Simulation summary

triclinic C26H18Cl2N2Pd in P-1 by r²SCAN+rVV10 -> principal EFG component Vzz at the N site 2.96 ×10²¹ V/m², electric field gradient asymmetry η at the nitrogen nucleus 0.99, N quadrupolar coupling constant CQ (absolute value) 1.46 MHz, highest pure quadrupole resonance frequency of nitrogen 1.46 MHz, principal EFG component Vzz at the Cl site 19.2 ×10²¹ V/m², electric field gradient asymmetry η at the chlorine nucleus 0.15
tetragonal Sr2Hg3ZnGa4 intermetallic in P-4m2 by MVS -> theoretical band gap Eg 0.00 eV
InCrF3 in C2/m by r²SCAN+U+rVV10 -> pressure coefficient of the band gap dE_g/dP -137 meV/GPa, theoretical band-gap deformation potential dE_g/d ln V 3.50 eV, logarithmic derivative of the magnetic moment with respect to volume 0.04, bulk modulus −V(∂P/∂V) 25.6 GPa
monoclinic ordered Hf0.5Zr1.5S3 in C2/m, (010) slab, 21.3 Å thick film by SG4 -> work function φ 3.91 eV
monoclinic Ba4BiIr3O12 (barium bismuth iridium oxide) in C2/m by DFT (r2SCAN) -> average QTAIM atomic volume of Ba 23.1 Å^3, average QTAIM atomic volume of Bi 16.0 Å^3, average QTAIM atomic volume of Ir 11.6 Å^3, average QTAIM atomic volume of O 13.1 Å^3
monoclinic MgSc2I6 (magnesium scandium iodide) in C2/m by r²SCAN+rVV10 shifted to the HSE06 gap -> n∞ 3.30, high-frequency dielectric constant 10.9, n at 589 nm 2.33, long-wavelength birefringence 2.151, birefringence at a wavelength of 589 nm 1.225, direct absorption onset at α = 1 μm⁻¹ 0.47 eV
hexagonal Ti2Al intermetallic in P63/mmc by DFT (r2SCAN) -> CIELAB lightness L* 78, CIE a* 2, b* coordinate in CIELAB colour space -1, CIE 1976 a,b chroma 2
yellow HgI2 in Cmc21, at 2 GPa by M11-L -> theoretical minimum direct band gap 2.756 eV [expt.: HgI2 (tetragonal (red), P42/nmc) at ambient pressure: band gap 2.1 eV (single crystal)]
hexagonal Te2Se in P63mc, fluorine on the selenium site, optimal growth conditions for forming the defect by r²SCAN+rVV10 with HSE06 band edges (remark: further charges may be stable) -> formation energy (EF = Eg/2) 0.47 eV
orthorhombic ScMgPt intermetallic in Cmcm by DFT (r2SCAN) -> E_f -0.94 eV/atom
rhombohedral Cs4Na2ScGaF12 in R-3m by DFT (r2SCAN) -> cesium 5p occupation number per atom 5.9, occupied Cs 5p band centre relative to the VBM -4.23 eV, scandium 3d occupation number per atom 1.0, occupied Sc 3d band centre relative to the VBM -1.59 eV, gallium 4s occupation number per atom 0.4, occupied Ga 4s band centre relative to the VBM -4.16 eV
trigonal AgMnTeO6 in P-31c by DFT (r2SCAN) (remark: has imaginary modes; without LO-TO splitting) -> highest optical phonon frequency at Γ 680 cm^-1
rhombohedral ZrTi4VN6 (zirconium titanium vanadium nitride) in R3 by DFT-PBEsol -> intrinsic resistivity at 300 K 33.3 μΩ·cm
FeP4 in C2/c by DFT (r2SCAN) -> electron density-of-states effective mass 2.1 m₀, effective conduction band density of states (300 K) 7.8e+19 cm⁻³, gap to the next-higher conduction band 0.02 eV, hole effective mass 0.55 m₀, hole DOS effective mass 2.0 m₀, effective density of states at the valence band edge at 300 K 7e+19 cm⁻³
hexagonal WSe2 (tungsten selenide) in P63/mmc, temperature: 600, bands: hse06, carriers: holes, doping: 19 by perturbation theory (r²SCAN) -> optical dielectric constant (AMSET input) 11.7
monoclinic ordered ZnS0.6Te0.4 in C2, uniaxial [010] strain of +1.5% by DFT (r2SCAN) -> frequency of the lowest Γ-point optical mode (negative values denote imaginary frequencies) 76.02 cm^-1
PdSn in Pnma, +0.75% uniaxial strain along [100] by DFT (r2SCAN) -> a-axis lattice constant 6.196 Å, b-axis length 3.890 Å, c-axis lattice parameter 6.485 Å, calculated density 9.567 g/cm³, mean nearest-neighbor separation 2.670 Å, minimum distance from Sn to its nearest neighbors 2.670 Å [expt.: PdSn (Pnma): a = 6.13, b = 3.87, c = 6.32 Å (diffraction, on the paper's own axes)]
tetragonal MgPdIn intermetallic in I4mm by DFT (r2SCAN) -> spectral width of the hyperbolic regime 0.05 eV, interband ε2 averaged over 800–2500 nm 21
tetragonal Ca4Ag2O (calcium silver oxide) in I4/mmm by DFT (r2SCAN) -> absorption cross section per unit volume of a small sphere in water from 400 to 700 nm 48 μm²/μm³, absorption cross section per unit volume of a small sphere in water from 700 to 1350 nm 7.1 μm²/μm³
monoclinic V3WIr6 intermetallic in P21/m by DFT (r2SCAN) -> DOS at EF with SOC 0.66 per eV per atom, E_coh (SOC) 6.46 eV/atom
hexagonal Ce3Ru4Al12 intermetallic in P63/mmc, neutral missing aluminum atom, 2b site (0, 0, 0.25), under Al-rich conditions by DFT (r2SCAN) -> defect formation energy 2.08 eV
LaRh2CoGa4 in R-3m, (11-20) surface, 6.2 Å film by SevenNet-0 (machine-learned potential) -> surface energy γ 1.17 J/m²
monoclinic Mg2In8Sn intermetallic in C2/m by DFT (r2SCAN) -> CIELAB lightness L* 94, CIE a* 0.00, b* coordinate in CIELAB colour space 0.00, CIE 1976 a,b chroma 0.00
Ag2SiO3 in P212121, (010) surface, ending in Ag over O and AgSi, from the bulk band edges by hybrid DFT (HSE06) -> surface electron affinity 4.79 eV